Simulation summary

Formula & Space group & System & Method & Remark & Result & measured \\
\hline
Ti$_{2}$InN(11-20) surface & P6$_{3}$/mmc & 7.6 Å thick film & DFT-PBEsol & - & density of states N(E) averaged over approximately E$_{F}$ ± 0.2 eV 0.652 states/eV per atom & - \\
hexagonal PtPb & - & - & DFT (r2SCAN) & - & calculated E$_{g}$^SOC 0.00 eV & - \\
Ag$_{2}$CdSiS$_{2}$Se$_{2}$ & C2 & +0.8% (001) biaxial strain & DFT (r2SCAN) & - & electron effective mass m* 0.17 m₀ & - \\
monoclinic GaAlO3 & C2/m & - & DFT (r2SCAN) & - & energy above the hull (EAH) 2 meV per atom; atomisation energy per atom 5.69 eV atom⁻¹; theoretical density 4.89 g/cc & - \\
hexagonal ScB$_{2}$(10-11) on top of rhombohedral RbDyO$_{2}$(0001) & - & - & r²SCAN+rVV10 & - & shortest interatomic distance across the interface 3.50 Å; interfacial dipole shift 2.32 eV & - \\
K2BeF4 & Pnma & - & DFT (r2SCAN) & - & B/G ratio 1.90; longitudinal elastic wave velocity (v$_{l}$) 4.75 km/s; shear wave velocity 2.64 km/s; mean sound velocity v$_{m}$ 2.94 km/s; Debye temperature (Θ$_{D}$) 360 K; minimum lattice thermal conductivity κ$_{min}$ 0.95 W/mK & - \\
Co$_{2}$PdSn$_{4}$ & R-3m & - & DFT (r2SCAN) & metallic, and in good metals electrons carry most of the heat & B/G ratio 2.13; longitudinal elastic wave velocity (v$_{l}$) 4.43 km/s; shear wave velocity 2.38 km/s; mean sound velocity v$_{m}$ 2.66 km/s; Debye temperature (Θ$_{D}$) 298 K; minimum lattice thermal conductivity κ$_{min}$ 0.72 W/mK & - \\
Ca$_{2}$(CN$_{2}$)F$_{2}$ & P-3m1 & conduction electrons & HSE06+SOC & - & largest ratio of power factor to scattering time at room temperature 3.8 ×10¹⁰ W/(m K² s); largest ratio of power factor to scattering time at 600 K 11 ×10¹⁰ W/(m K² s); largest ratio of power factor to scattering time at 900 K 18 ×10¹⁰ W/(m K² s) & - \\
Mo2GeB & P63/mmc & - & DFT (r2SCAN) & - & interband ε$_{2}$ at 0.5 eV 30; interband ε$_{2}$ at 0.75 eV 19; interband ε$_{2}$ at 1 eV 15; interband ε$_{2}$ at 1.25 eV 21; interband ε$_{2}$ at 1.5 eV 23; interband ε$_{2}$ at 2 eV 21 & - \\
K$_{4}$OBr$_{2}$ & I4/mmm & - & DFT (r2SCAN) & - & mean atomic volume 31.2 Å³ per atom & volume 31.25 Å³/atom (diffraction) \\
ordered Mg$_{0.2}$Cd$_{0.8}$O & I4/m & - & DFT (r2SCAN) & - & occupation n_4d per Cd atom 9.9; normalized first moment of the occupied Cd 4d projected density of states about the VBM -6.91 eV; occupation n_2p per O atom 5.3; normalized first moment of the occupied O 2p projected density of states about the VBM -2.27 eV & - \\
Ac$_{2}$AsH$_{3}$ & C2/m & - & DFT (r2SCAN) & - & m* of holes at 15° from the a-axis 0.66 m₀; hole mass along the b-axis 1.3 m₀; valence-band hole effective mass at an angle of 15° to the reciprocal axis c* 1.8 m₀ & - \\
Rh$_{5}$Ga$_{3}$ & Cmmm & - & DFT (r2SCAN) & - & single-crystal elastic constant C11 248 GPa; single-crystal elastic constant C12 193 GPa; single-crystal elastic constant C13 212 GPa; single-crystal elastic constant C22 311 GPa; single-crystal elastic constant C23 135 GPa; single-crystal elastic constant C33 334 GPa & - \\
In$_{0.1875}$Ga$_{0.8125}$P$_{0.625}$Sb$_{0.375}$–Ge heterointerface on GaAs(110) & - & - & HSE06+SOC & this method failed a lab check: barrier for electrons & electron barrier from In$_{0.1875}$Ga$_{0.8125}$P$_{0.625}$Sb$_{0.375}$ into Ge -0.141 eV & - \\
Ge2SeTe & R3m & -1.5% uniaxial strain along [1-100] & r²SCAN0 & - & calculated minimum direct band gap 2.051 eV & - \\
Ba$_{2}$Pd$_{4}$ZnGa$_{3}$ & P-4m2 & - & DFT (r2SCAN) & - & bare intraband plasma frequency ħω_p 4.68 eV; minimum unscreened ħω_p over polarizations 3.54 eV; lowest plasmon energy ħω_pl 11.27 eV; −ε$_{1}$/ε$_{2}$ at 633 nm 0.72; fraction of incident sunlight absorbed by an opaque specimen 34 %; light transmittance τ$_{v}$ of a 10 nm layer 37 % & - \\
LuAP perovskite & - & - & DFT (r2SCAN) & - & κ$_{L}$ along a at room temperature (BTE, r2SCAN) 10.28 W/mK; b-axis lattice thermal conductivity at room temperature from the Boltzmann transport equation with r2SCAN 11.47 W/mK; c-axis lattice thermal conductivity at room temperature from the Boltzmann transport equation with r2SCAN 11.41 W/mK; phonon MFP at 50% of cumulative κ$_{L}$ at room temperature from the Boltzmann transport equation with r2SCAN 85.8 nm; r2SCAN-BTE orientationally averaged lattice thermal conductivity at room temperature in the isotopically pure limit 11.09 W/mK; Γ$_{4ph}$/Γ$_{total}$ of heat-carrying phonons at room temperature (r2SCAN, BTE) 6.3 % & thermal conductivity 11 W/(m K) (perovskite, 298 K, undoped, average of literature values) \\
double perovskite Ba2MgWO6 & Fm-3m & - & DFT (r2SCAN) & - & mean atomic volume 13.3 Å³ per atom & volume 13.35 Å³/atom (diffraction) \\
YCoPdGe$_{2}$ & I-4m2 & - & hybrid DFT (HSE06) & - & calculated band gap E$_{g}$ 0.00 eV & - \\
LuAsSe & Pnma & - & DFT (r2SCAN) & - & average net Bader charge per Lu atom 1.85 e; average net Bader charge per As atom -0.58 e; average net Bader charge per Se atom -1.27 e & - \\
V$_{6}$InSb(201) surface & Pm-3 & - & DFT (r2SCAN) & - & specific surface energy 1.99 J m⁻² & - \\
LaPt$_{4}$Zn$_{6}$ & P-6m2 & - & DFT (r2SCAN) & metallic, and in good metals electrons carry most of the heat & B/G ratio 4.22; longitudinal elastic wave velocity (v$_{l}$) 3.88 km/s; shear wave velocity 1.65 km/s; mean sound velocity v$_{m}$ 1.86 km/s; Debye temperature (Θ$_{D}$) 216 K; minimum lattice thermal conductivity κ$_{min}$ 0.61 W/mK & - \\
MgAu$_{6}$Ge$_{2}$ & C2/m & - & DFT (r2SCAN) & - & optical reflectivity R at 450 nm 60 %; optical reflectivity R at 550 nm 64 %; optical reflectivity R at 633 nm 66 %; optical reflectivity R at 650 nm 67 % & - \\
K$_{3}$Na$_{2}$IrO$_{6}$ & C2/m & - & DFT (r2SCAN) & - & mean-field critical temperature 143 K; Weiss temperature θ$_{W}$ 143 K; bandwidth of the spin-wave dispersion 67 meV & - \\